Calculated properties

With HSE06, we obtain for CuInAl4S8 in R3m a calculated smallest valence-to-conduction band separation at the same k-point of 2.02 eV and a bandgap calculated with spin–orbit coupling (SOC) of 2.01 eV.
With HSE06, we obtain for SrIn2F6 in C2/c a calculated smallest valence-to-conduction band separation at the same k-point of 3.90 eV and a bandgap calculated with spin–orbit coupling (SOC) of 3.85 eV.
Calculations on BaAu2S2 in I41/amd with r2SCAN yield a calculated smallest valence-to-conduction band separation at the same k-point of 1.90 eV. As measured, it has an optical gap of 2.49 eV (at an unstated temperature).
Calculations on diaspore (AlO(OH)) in Pnma with HSE06 yield a calculated smallest valence-to-conduction band separation at the same k-point of 7.63 eV.
Calculations on (N2H6)Br2·2H2O in P21/c with HSE06 yield a calculated smallest valence-to-conduction band separation at the same k-point of 5.85 eV and a bandgap calculated with spin–orbit coupling (SOC) of 5.75 eV.
With HSE06, we obtain for BaBi2Nb2O9 in I4/mmm a calculated smallest valence-to-conduction band separation at the same k-point of 3.22 eV.
Calculations on MgSiF6 in R-3 with HSE06 yield a calculated smallest valence-to-conduction band separation at the same k-point of 10.41 eV and a bandgap calculated with spin–orbit coupling (SOC) of 10.40 eV.
Calculations on Rb2Zn2TeO6 in C2/m with HSE06 yield a calculated smallest valence-to-conduction band separation at the same k-point of 4.00 eV, a bandgap calculated with spin–orbit coupling (SOC) of 3.93 eV and a calculated Eg^dir (with SOC) of 4.01 eV.
With HSE06, we obtain for CaZrSi2O7 in C2 a calculated smallest valence-to-conduction band separation at the same k-point of 6.61 eV and a bandgap calculated with spin–orbit coupling (SOC) of 6.59 eV.
With HSE06, we obtain for CaCrSb in P4/nmm a calculated smallest valence-to-conduction band separation at the same k-point of 0.57 eV.
With HSE06, we obtain for 24R-SiC a calculated smallest valence-to-conduction band separation at the same k-point of 3.81 eV. Experimentally, SiC (3C, F-43m) has a smallest direct gap of 6.0 eV (298 K).
With HSE06, we obtain for MgHgCl4 in C2/m a calculated smallest valence-to-conduction band separation at the same k-point of 3.79 eV, a bandgap calculated with spin–orbit coupling (SOC) of 3.66 eV and a calculated Eg^dir (with SOC) of 3.76 eV.
With r2SCAN+U, we obtain for PbCo3(P2O7)2 in P21/c a calculated smallest valence-to-conduction band separation at the same k-point of 3.63 eV and a bandgap calculated with spin–orbit coupling (SOC) of 3.61 eV.
Calculations on InVSbO6 in C2/c with HSE06 yield a calculated smallest valence-to-conduction band separation at the same k-point of 2.77 eV and a bandgap calculated with spin–orbit coupling (SOC) of 2.67 eV.
Calculations on NbOCl2 in C2/m with r2SCAN+rVV10 yield a calculated smallest valence-to-conduction band separation at the same k-point of 1.01 eV.
Calculations on Tl2PbZrS4 in C2/c with r2SCAN+rVV10 yield a calculated smallest valence-to-conduction band separation at the same k-point of 1.81 eV and a bandgap calculated with spin–orbit coupling (SOC) of 0.88 eV.